Calculated properties

K2 Mn1 Na1 O4 [Fddd] / r²SCAN+U / electron mass (along b) 16 m_e / electron mass (along a) 16 m_e / electron mass (along c) 21 m_e
Pm(CN2)Cl [P21/m] / r2SCAN meta-GGA / electron effective mass 1.40 electron masses
tetragonal PbTiO3 [P4mm], interstitial Pb / r²SCAN with HSE06 band edges (remark: further charges may be stable) / unpaired electrons (charge +4) 0.00 / unpaired electrons (charge +3) 1 / unpaired electrons (charge +2) 0.00 / unpaired electrons (charge +1) 1 / unpaired electrons (charge 0) 0.00
GaAl4As2N3 [C2] / DFT (PBEsol) / lowest optical phonon at the zone centre (negative if imaginary) 128.5 cm⁻¹
As2 Sb1 Te3 [P-3m1] / SevenNet-0 (machine-learned potential) (remark: doubtful: it includes the strain energy of another functional's geometry) / formation energy -0.02 eV per atom
O-La-Si glass (18.2 at.% La and 18.2 at.% Si, balance O), P_Si center, site-to-site average / HSE06 hybrid DFT (remark: this method failed its lab check; a learned potential made the glass) / transition level above valence band (+1/-1) 4.42 eV / transition level below conduction band (+1/-1) 1.42 eV
Cs2 Hg3 S4 [Ibam] / revPBE+D3 / lattice constant a 6.332 Å / lattice constant b 11.594 Å / lattice constant c 14.490 Å; vs expt.: a = 6.278, b = 11.601, c = 14.431 Å (293 K, diffraction, on the paper's own axes)
Fe2 N1 Ni1 Pd1 [P4/mmm] / r²SCAN + SOC / orbital moments (spins along a, N) 0.002 μB
Ba2 Ca1 N4 W1 [Fddd] / r2SCAN meta-GGA / static dielectric constant 23.8
Ho1 Pt2 [Fd-3m] / r2SCAN meta-GGA (remark: metallic, and in good metals electrons carry most of the heat) / bulk over shear modulus 2.24 / longitudinal sound speed 4.19 km/s / transverse sound speed 2.21 km/s / mean sound speed 2.47 km/s / Debye temperature 279 K / minimum lattice thermal conductivity 0.69 W/(m K)
Br1 Cl4 I1 K2 S1 [I4] / DFT (PBEsol) / mean electronic relative permittivity 4.492 / long-wavelength refractive index (mean over directions) 2.119
ordered W0.6Mo0.4Ge0.4Si1.6 [C2/m] / PET-OMAD-S (machine-learned potential) / lowest optical phonon at the zone centre (negative if imaginary) 98.14 cm⁻¹